Simulation summary

Task: estimate the GGA-PBEsol result for monoclinic YHSSe [P21/m, #11].
Answer: formation energy -1.31 eV per atom

Q: What does r2SCAN+rVV10 with HSE06 band edges give for NiAl(110) on an OsAs2(001) substrate (remark: this method failed a lab check: a barrier's change between two metals on one substrate)?
A: The electron barrier is 0.914 eV and the hole barrier is 0.340 eV.

Q: What does r2SCAN shifted to the HSE06 gap give for tetragonal Ag2RuF6 [P4/mnc, #128]?
A: The refractive index at long wavelengths is 1.73, the electronic permittivity is 3.00, the refractive index at 589 nm is 1.79, the birefringence at long wavelengths is 0.037, the birefringence at 589 nm is 0.035 and the onset of direct absorption at 1 per μm is 3.14 eV.

Q: What does GLLB-SC give for monoclinic Pb3Be3S2Se4 [Cm, #8] (remark: doubtful)?
A: The electron effective mass is 1.11 electron masses.

Task: estimate the r²SCAN result for rhombohedral BaIn2As2O7 [R32, #155] (remark: has imaginary modes; without LO-TO splitting).
Answer: highest zone-center phonon 867 cm⁻¹

Task: estimate the r²SCAN result for Sr3Pt8Ga [R3m].
Answer: volume 19.4 Å³ per atom

Task: estimate the PET-MAD-S 1.6 (machine-learned potential) result for tetragonal Ba2SrMg [P4/mmm, #123].
Answer: bulk modulus 10 GPa

Q: What does r²SCAN give for monoclinic Ca5Ag4 [C2/m, #12]?
A: The mean Bader charge (Ca) is 1.29 e and the mean Bader charge (Ag) is -1.62 e.

Task: estimate the r2SCAN+rVV10 result for Ni(001) on S-terminated Ti2SC(0001) (211 MAX type).
Answer: work of separation 2.72 J/m², work of adhesion (at most twice the metal's surface energy) 2.72 J/m², contact angle 94 degrees and spacing 1.65 Å

Q: What does r²SCAN give for cubic ScMgZrZn [F-43m, #216]?
A: The unscreened plasma energy of free electrons is 2.50 eV, the lowest plasmon is 13.69 eV, the plasmonic quality −ε1/ε2 at 633 nm is 0.06, the sunlight absorbed by an opaque piece is 44 %, the daylight through a 10 nm film is 28 % and the mean interband ε2 from 800 to 2500 nm is 36.

Task: estimate the r2SCAN with HSE06 band edges result for S-site Se in cubic BiRhS [P213, #198] (at the defect's most favorable μ limit).
Answer: formation energy with Fermi level in mid gap 0.10 eV

Q: What does HSE give for hexagonal RbPaTe3 [P63/mmc, #194]?
A: The theoretical band gap is 0.15 eV.

Task: estimate the r²SCAN result for a tetragonal LiGdCl4(001) slab [I41/a, #88] (2 Cl termination above LiGd).
Answer: filled surface states above valence top 0.17 eV and tensile surface stress averaged over directions 0.7 N/m

Task: estimate the r2SCAN with HSE06 band edges result for a Sr self-interstitial in tetragonal Sr3Ga2O6 [I4/mmm, #139] (at the defect's most favorable μ limit) (remark: further charges may be stable).
Answer: formation energy with Fermi level at valence band top (charge +2) -0.04 eV, formation energy with Fermi level at valence band top (charge +1) 2.71 eV and formation energy with Fermi level at valence band top (charge 0) 5.54 eV

Task: estimate the r2SCAN+rVV10 with HSE06 band edges result for a Cd vacancy in monoclinic CdSnSbP [Cc, #9] (at the defect's most favorable μ limit) (remark: further charges may be stable).
Answer: formation energy with Fermi level at valence band top (charge +2) 2.22 eV, formation energy with Fermi level at valence band top (charge +1) 1.92 eV, formation energy with Fermi level at valence band top (charge 0) 1.83 eV, formation energy with Fermi level at valence band top (charge -1) 2.16 eV and formation energy with Fermi level at valence band top (charge -2) 2.29 eV

Q: What does r²SCAN give for orthorhombic Sr6MgAg5 [Immm, #71]?
A: The states at the Fermi level per eV per atom of its element (Sr 4d) is 1.17 and the states at the Fermi level per eV per atom of its element (Ag 4d) is 0.039.

Q: What does r²SCAN give for neutral H in an interstitial position in cubic LiInRh4O8 [F-43m, #216] (supercell of 28 atoms)?
A: The largest shift of a host atom is 0.845 Å.

Task: estimate the r²SCAN result for In2O3 [Pbcn].
Answer: volume 12.3 Å³ per atom
Experimentally, In2O3 (R-3c) has a volume of 12.61 Å³/atom (diffraction).

Task: estimate the rVV10 result for monoclinic C4HClN2S2 [P21/c, #14] (under an applied pressure of 0.5 GPa) (remark: without LO-TO splitting).
Answer: highest zone-center phonon 3081 cm⁻¹

Task: estimate the r²SCAN result for H in an interstitial position in orthorhombic ZrTi2N3 [Fddd, #70].
Answer: binding energy of one added H atom -1.90 eV, volume that one added H atom takes up 2.8 Å³ and change of the cell's net moment with one H atom added 0.00 μB

Q: What does r2SCAN+rVV10 with HSE06 band edges give for monolayer ZrSe3 on Pb(100) (remark: the sheet didn't stay whole; this method failed a lab check: a barrier's change between two contacts, against spectra)?
A: The electron barrier is 0.688 eV and the hole barrier is 0.536 eV.

Q: What does DFT-LDA give for cubic Co7In [Fm-3m, #225]?
A: The magnetic moment is 1.20 μB per atom.

Q: What does GGA-PBEsol give for tetragonal InFeRh4Al2 [P4/mmm, #123] (remark: not the ground state)?
A: The bulk modulus is 205 GPa.

Task: estimate the a dielectric-dependent hybrid + SOC result for the KNbO3/SrSnO3 heterojunction on KNbO3(001) (remark: this method failed a lab check: barrier for electrons).
Answer: electron barrier from the first layer into the second 0.934 eV

Task: estimate the r²SCAN result for La2AlP3 [C2/c].
Answer: shear modulus 36.7 GPa, Young's modulus 93.9 GPa, Poisson ratio 0.28, density 4.51 g/cm³, hydrostatic bulk modulus 68.9 GPa and universal anisotropy index 0.45

Q: What does r²SCAN give for rhombohedral BaNb2O3(AsO4)2 [R-3m, #166]?
A: The shear modulus is 48.0 GPa, the Young's modulus is 120 GPa, the Poisson ratio is 0.25, the density is 4.33 g/cm³, the hydrostatic bulk modulus is 74.6 GPa and the universal anisotropy index is 0.64.

Task: estimate the HSE result for a hexagonal Sc6RuP2(10-10) slab [P-62m, #189] (18.5 Å thick film) (remark: doubtful: it includes the strain energy of another functional's geometry).
Answer: surface energy 0.81 J/m²

Q: What does r²SCAN give for monoclinic Ba2Sr3Zn4 [P21/c, #14]?
A: The nearest neighbours (Zn–Zn) is 2.47 Å, the nearest neighbours (Sr–Zn) is 3.25 Å and the nearest neighbours (Ba–Zn) is 3.41 Å.

Task: estimate the r²SCAN result for orthorhombic Pd19Tl5 [Pmm2, #25].
Answer: formation energy -0.18 eV per atom

Q: What does r²SCAN give for tetragonal Zr2FeGa8 [P4/mmm, #123]?
A: The resistivity times mean free path along worst axis is 17.5 ×10⁻¹⁶ Ω m².

Q: What does Boltzmann equation in the hybrid HSE06, with Mg's mass set to 65.4 give for orthorhombic Mg2ZnS3 [Cmc21, #36] (temperature: 300, mass of: Mg, mass: 65.4)?
A: The mean lattice thermal conductivity at 300 K by the Boltzmann equation in HSE06, with one element's mass changed is 22.91 W/(m K), the lattice thermal conductivity in its best direction at 300 K by the Boltzmann equation in HSE06, with one element's mass changed is 24.03 W/(m K), the lattice thermal conductivity in its worst direction at 300 K by the Boltzmann equation in HSE06, with one element's mass changed is 21.70 W/(m K), the ratio of the best direction's lattice thermal conductivity to the worst's at 300 K by the Boltzmann equation in HSE06, with one element's mass changed is 1.11, the mean lattice thermal conductivity with one isotope of each element at 300 K by the Boltzmann equation in HSE06, with one element's mass changed is 24.48 W/(m K) and the mean width of the phonons, as a share of their frequency, at 300 K by the Boltzmann equation in HSE06, with one element's mass changed is 1.50 %.

Q: What does r2SCAN+U give for Li2NiCl4 [Cmmm]?
A: The distance to the next valence band of its spin is 0.03 eV.